Simulation summary

Experiment gives YbPO4 (I41/amd) a formation enthalpy of -1937 kJ/mol (powder, 298 K, oxide-melt drop solution calorimetry).
Task: estimate the r²SCAN result for zircon-type YbPO4.
Answer: ΔEf -3.08 eV per atom

Q: What does r²SCAN give for CuInTiO4 [R3m]?
A: The ΔEf is -2.04 eV per atom.